| compound | symmetry | system | method | result | experimental value |
|---|---|---|---|---|---|
| cubic dirubidium selenide | - | -2.25% biaxial strain in the (001) plane | DFT (LDA) | conduction-band effective mass 0.30 m_e | - |
| B19 Mg0.5Cd0.5 | - | - | DFT (LDA) | atomic volume 19 Å³/atom | volume 21.31 Å³/atom (diffraction) |
| Na3GdMn2O6 | P-1, triclinic | - | a learned potential, quasi-harmonic to first order, on a structure that the potential relaxed and DFT didn't | direction-averaged linear CTE at 300 K (MLIP) 16.6 ppm/K; mean linear thermal expansion coefficient from 300 to 1000 K predicted by a machine-learning potential 18.1 ppm/K; thermodynamic Grüneisen parameter at 300 K computed with a machine-learned interatomic potential 1.45; constant-volume temperature derivative of pressure at 300 K from a machine-learned force field 4.08 MPa/K | - |
| ZrNbMo2 | Fm-3m, cubic | - | MACE-MPA-0 (machine-learned potential) | lowest q = 0 optical phonon frequency ν_opt (minus sign if imaginary) 144.4 cm-1 | - |
| TiCuAl2 | P4/mmm, tetragonal | - | PET-MAD-S 1.6 (machine-learned potential) | lowest q = 0 optical phonon frequency ν_opt (minus sign if imaginary) 166.9 cm-1 | - |
| KMgScTe3 | Cmcm, orthorhombic | - | DFT-r2SCAN | ion-clamped dielectric constant 6.40; lowest optical phonon frequency 35 cm-1; wavenumber of the highest vibrational mode at the Brillouin zone center with TO–LO splitting 304 cm-1; maximum principal value of the scandium Born effective charge tensor 4.92 e; greatest of the three principal refractive indices 2.70 | - |
| KCo3Se3 | Immm, orthorhombic | - | DFT-r2SCAN | density 4.86 g/cc; cohesive energy per atom 3.72 eV/atom; electronic DOS g(E_F) 0.43 per eV per atom | - |
| NaZr2N3 | P-3m1, trigonal | - | DFT-r2SCAN | density 5.30 g/cc; signed distance to the hull of all other phases (positive above) -117 meV per atom; cohesive energy per atom 6.07 eV/atom | - |
| BaFe2O4·H2O | P1, triclinic | - | DFT-PBE | density 4.39 g/cc; signed distance to the hull of all other phases (positive above) 29 meV per atom; cohesive energy per atom 4.76 eV/atom | - |
| α-titanium nitride iodide | - | two-dimensional crystal, 2 layers | PBE+D3(BJ) | energy of cleavage 0.3 J m⁻² | - |
| rhombohedral lanthanum gallium oxide | R-3c, rhombohedral | temperature: 300 | DFT-r2SCAN | max. principal κ_L (300 K, BTE, r2SCAN) 4.04 W/(m·K); minimum principal component of κ_ph(300 K) from the BTE at the r²SCAN level 3.19 W/(m·K); κ_L anisotropy (max/min) at 300 K from the r²SCAN phonon BTE 1.26; isotropic average of the lattice thermal conductivity tensor at 300 K without isotopic disorder (phonon Boltzmann equation, r2SCAN meta-GGA) 3.48 W/(m·K); average frequency-normalised phonon linewidth at 300 K (Boltzmann transport, r2SCAN) 3.7 %; off-diagonal share of the lattice thermal conductivity at 300 K from r2SCAN Boltzmann transport 15 % | - |
| D022 tantalum trialuminide | - | - | DFT-r2SCAN | lowest intraband plasma frequency over all polarization directions 1.78 eV; ħω_p (largest principal component) 1.78 eV; r.m.s. velocity on the Fermi surface 3.27 10⁵ m/s; product of bulk resistivity and electron mean free path 60.5 10⁻¹⁶ Ω m²; ρ_0λ along the optimal transport axis 54.8 10⁻¹⁶ Ω m²; product of bulk resistivity and mean free path along the least favourable axis 63.8 10⁻¹⁶ Ω m² | - |
| Li2Cd2In | R-3m | - | DFT-r2SCAN | formation energy from the elements -0.3 eV/atom | - |
| Ba2CuZn | R3m, rhombohedral | - | anisotropic Eliashberg theory in PBEsol | T_c (aniso. Eliashberg) 0.3 K | - |
| K2Y2H7 | R-3m, rhombohedral | - | DFT-PBE | computed VBM–CBM gap 0.0 eV | - |
| Cs2ZrCl6 | Fm-3m | - | r²SCAN, of the electrons alone, at long wavelengths | RI 1.674; refractive index anisotropy (Δn) 0.000 | - |
| TaVN | P4/nmm, tetragonal | - | DFT-r2SCAN | resistivity ρ at 300 K 14 μΩ cm | - |
| ordered MoSe0.5S1.5 | - | two-dimensional crystal | GFN1-xTB (tight binding) | hole eff. mass (directional harmonic avg.) 1.356 m_e | - |
| Pb3V2O8 | R-3m | - | DFT-r2SCAN | m*_DOS,e 11.99 m_e; electron effective mass in the lightest direction 4.64 m_e; effective electron mass m_n* in the direction of largest mass 5.47 m_e; splitting between the lowest and next conduction bands at the conduction band minimum 0.05 eV; m*_DOS,h 7.35 m_e; smallest principal effective mass of holes 1.62 m_e | - |
| CsNiO2 | C2/c, monoclinic | - | DFT-r2SCAN | atomic volume 22 Å³/atom | - |
| ThIr3B2 | P6/mmm, hexagonal | - | DFT-PBEsol | atomic volume 14 Å³/atom | volume 13.84 Å³/atom (diffraction) |
| K2C2O4·H2O | C2/c | - | r²SCAN+rVV10 | formation energy from the elements -1.5 eV/atom | formation enthalpy -1646 kJ/mol for K2C2H2O5 (powder, 298.15 K, solution calorimetry) |
| CsNaBe2P2 | P-3m1, trigonal | - | BEEF-vdW | formation energy from the elements -0.4 eV/atom | - |
| CdSnSeBr2 | Pnma | - | r²SCAN+rVV10 | density 5.36 g/cc; signed distance to the hull of all other phases (positive above) 106 meV per atom; cohesive energy per atom 2.81 eV/atom | - |